{"formula": "Fe3Zn3As4", "sg": "Cm, no. 8", "xc": "r2SCAN+rVV10", "maximum atomic magnetic moment μ_max [μ_B]": 3.02, "magnetisation μ_0M [T]": 0.00, "absolute DOS spin polarization at E_F [%]": 0.00, "E(lowest non-FM order) − E(FM) [meV per magnetic atom]": -117}
{"formula": "Li2GdHfNb20O32", "sg": "P1, no. 1", "xc": "DFT-r2SCAN", "maximum atomic magnetic moment μ_max [μ_B]": 6.86, "magnetisation μ_0M [T]": 0.00, "E(lowest non-FM order) − E(FM) [meV per magnetic atom]": -3}
{"formula": "LaMn3AlN4", "sg": "I41/a, no. 88", "xc": "DFT-r2SCAN", "maximum atomic magnetic moment μ_max [μ_B]": 3.55, "magnetisation μ_0M [T]": 0.00, "E(lowest non-FM order) − E(FM) [meV per magnetic atom]": -424}
{"formula": "Co4Fe8V3O18(PO4)3", "sg": "C2, no. 5", "xc": "r2SCAN+U", "maximum atomic magnetic moment μ_max [μ_B]": 3.94, "E(lowest non-FM order) − E(FM) [meV per magnetic atom]": -71}
{"formula": "Co6ZnAl", "sg": "P4/mmm, no. 123", "xc": "DFT-r2SCAN", "maximum atomic magnetic moment μ_max [μ_B]": 2.19, "magnetisation μ_0M [T]": 1.31, "absolute DOS spin polarization at E_F [%]": 52, "E(lowest non-FM order) − E(FM) [meV per magnetic atom]": 195}
{"formula": "LiLaCo26Ni14Al4B12", "sg": "R3m, no. 160", "xc": "DFT-r2SCAN", "maximum atomic magnetic moment μ_max [μ_B]": 1.59, "magnetisation μ_0M [T]": 0.79, "absolute DOS spin polarization at E_F [%]": 39, "E(lowest non-FM order) − E(FM) [meV per magnetic atom]": 10}
{"formula": "TiTaO4", "sg": "P21/c, no. 14", "xc": "r2SCAN+U", "maximum atomic magnetic moment μ_max [μ_B]": 0.69, "magnetisation μ_0M [T]": 0.00, "E(lowest non-FM order) − E(FM) [meV per magnetic atom]": -4}
{"formula": "NiNb4S8", "sg": "P63/mmc", "xc": "r2SCAN+rVV10", "maximum atomic magnetic moment μ_max [μ_B]": 1.20, "magnetisation μ_0M [T]": 0.09, "absolute DOS spin polarization at E_F [%]": 6, "E(lowest non-FM order) − E(FM) [meV per magnetic atom]": 29}
{"formula": "Sr16Y7Bi8SiO48", "sg": "P1", "xc": "r2SCANh", "remark": "the magnetic order is undecided", "maximum atomic magnetic moment μ_max [μ_B]": 0.17, "magnetisation μ_0M [T]": 0.01}
{"formula": "monoclinic BaIrO3", "sg": "C2/m, no. 12", "observed": "net moment = 0.006 μB/atom (a weak ferromagnet's, saturated only at 20 T, at 5 K)", "xc": "DFT-r2SCAN", "remark": "the magnetic order is undecided", "maximum atomic magnetic moment μ_max [μ_B]": 0.29, "magnetisation μ_0M [T]": 0.00, "absolute DOS spin polarization at E_F [%]": 0.00, "E(lowest non-FM order) − E(FM) [meV per magnetic atom]": -1}
{"formula": "CoNb4S4", "sg": "C2/m, no. 12", "xc": "DFT-r2SCAN", "remark": "the magnetic order is undecided", "maximum atomic magnetic moment μ_max [μ_B]": 0.28, "magnetisation μ_0M [T]": 0.00, "absolute DOS spin polarization at E_F [%]": 0.00, "E(lowest non-FM order) − E(FM) [meV per magnetic atom]": -1.3}
{"formula": "Ca2MnNbO6", "sg": "P1, no. 1", "xc": "DFT-r2SCAN", "maximum atomic magnetic moment μ_max [μ_B]": 3.45, "magnetisation μ_0M [T]": 0.40, "E(lowest non-FM order) − E(FM) [meV per magnetic atom]": 23}
{"formula": "Cr7Ge", "sg": "P4/mmm, no. 123", "xc": "DFT-r2SCAN", "maximum atomic magnetic moment μ_max [μ_B]": 2.74, "magnetisation μ_0M [T]": 0.23, "absolute DOS spin polarization at E_F [%]": 88}
{"formula": "Sc7V9O24", "sg": "P1, no. 1", "xc": "r2SCAN+U", "remark": "the magnetic order is undecided", "maximum atomic magnetic moment μ_max [μ_B]": 1.57, "magnetisation μ_0M [T]": 0.47, "E(lowest non-FM order) − E(FM) [meV per magnetic atom]": 0.0}
{"formula": "LaMgNi4", "sg": "F-43m, no. 216", "xc": "DFT-r2SCAN", "remark": "the magnetic order is undecided", "maximum atomic magnetic moment μ_max [μ_B]": 0.24, "magnetisation μ_0M [T]": 0.09, "absolute DOS spin polarization at E_F [%]": 59, "E(lowest non-FM order) − E(FM) [meV per magnetic atom]": 4}
{"formula": "CsMnTe2", "sg": "I-4m2, no. 119", "xc": "DFT-HSE06", "maximum atomic magnetic moment μ_max [μ_B]": 4.44, "magnetisation μ_0M [T]": 0.30, "E(lowest non-FM order) − E(FM) [meV per magnetic atom]": 6}